| crystal | symmetry | measured | theory | result |
|---|---|---|---|---|
| HfY2N3 | Immm | - | PBEsol with spin–orbit coupling | electron–phonon coupling constant λ 0.37; percentage of the electron-phonon coupling constant λ from the three lowest branches 19 %; superconducting critical temperature T_c 0.33 K; anisotropic T_c 0.36 K; Tc (McMillan) 0.41 K; Allen–Dynes T_c 0.41 K |
| Zn3IrSc3Ge2 | P-62m | - | DFT (r2SCAN) | electron–phonon coupling constant λ 0.46; percentage of the electron-phonon coupling constant λ from the three lowest branches 32 %; superconducting critical temperature T_c 0.68 K; anisotropic T_c 0.93 K; Tc (McMillan) 0.81 K; Allen–Dynes T_c 0.82 K |
| Ca3Pd2 | R-3 | - | DFT (r2SCAN) | electron–phonon coupling constant λ 0.13; percentage of the electron-phonon coupling constant λ from the three lowest branches 16 %; superconducting critical temperature T_c 0.00 K; anisotropic T_c 0.00 K; Sommerfeld constant γ including the electron-phonon factor (1 + λ) 5.0 mJ/(K² mol of formula units); electronic density of states N(E_F) for both spin directions 0.37 per eV per atom |
| Ta5Sb4 | I4/m | - | PBEsol with spin–orbit coupling | electron–phonon coupling constant λ 0.28; percentage of the electron-phonon coupling constant λ from the three lowest branches 21 %; superconducting critical temperature T_c 0.00 K; anisotropic T_c 0.00 K; Sommerfeld constant γ including the electron-phonon factor (1 + λ) 11 mJ/(K² mol of formula units); electronic density of states N(E_F) for both spin directions 0.41 per eV per atom |
| L10 NiCo | P4/mmm | - | DFT-PBEsol | minority-spin electron-phonon coupling constant λ 0.42; spin-resolved λ_tr for the minority channel 0.50 |
| InCuY | P-62m | - | DFT (r2SCAN) | electron–phonon coupling constant λ 0.24; percentage of the electron-phonon coupling constant λ from the three lowest branches 32 %; superconducting critical temperature T_c 0.00 K; anisotropic T_c 0.00 K; Sommerfeld constant γ including the electron-phonon factor (1 + λ) 3.3 mJ/(K² mol of formula units); electronic density of states N(E_F) for both spin directions 0.38 per eV per atom |
| NiZr3O | Cmcm | - | DFT (r2SCAN) | electron–phonon coupling constant λ 0.64; percentage of the electron-phonon coupling constant λ from the three lowest branches 35 %; superconducting critical temperature T_c 2.9 K; anisotropic T_c 3.2 K; Tc (McMillan) 3.3 K; Allen–Dynes T_c 3.4 K |
| Ti4GeSi3 | P21/m | - | DFT (r2SCAN) | electron–phonon coupling constant λ 0.12; percentage of the electron-phonon coupling constant λ from the three lowest branches 8 %; superconducting critical temperature T_c 0.00 K; anisotropic T_c 0.00 K; Sommerfeld constant γ including the electron-phonon factor (1 + λ) 4.9 mJ/(K² mol of formula units); electronic density of states N(E_F) for both spin directions 0.23 per eV per atom |
| hexagonal C40 TiSi2 | - | - | DFT (r2SCAN) | electron–phonon coupling constant λ 0.34; percentage of the electron-phonon coupling constant λ from the three lowest branches 14 %; superconducting critical temperature T_c 0.12 K; anisotropic T_c 0.13 K; Tc (McMillan) 0.14 K; Allen–Dynes T_c 0.14 K |
| Fe3Ge | Fm-3m | - | DFT-PBEsol | minority-spin electron-phonon coupling constant λ 0.34; spin-resolved λ_tr for the minority channel 0.33 |
| Zn3Sr5 | P4/mmm | - | DFT (r2SCAN) | electron–phonon coupling constant λ 0.29; percentage of the electron-phonon coupling constant λ from the three lowest branches 20 %; superconducting critical temperature T_c 0.00 K; anisotropic T_c 0.00 K; Sommerfeld constant γ including the electron-phonon factor (1 + λ) 17 mJ/(K² mol of formula units); electronic density of states N(E_F) for both spin directions 0.71 per eV per atom |
| Ga5Pd | I4/mcm | electron–phonon coupling constant = 0.49 (single crystal, by McMillan's formula, inverted McMillan formula), superconducting temperature = 1.6 K (by magnetisation and heat capacity) | DFT (r2SCAN) | electron–phonon coupling constant λ 0.50; percentage of the electron-phonon coupling constant λ from the three lowest branches 22 %; superconducting critical temperature T_c 0.77 K; anisotropic T_c 0.79 K; Tc (McMillan) 0.91 K; Allen–Dynes T_c 0.93 K |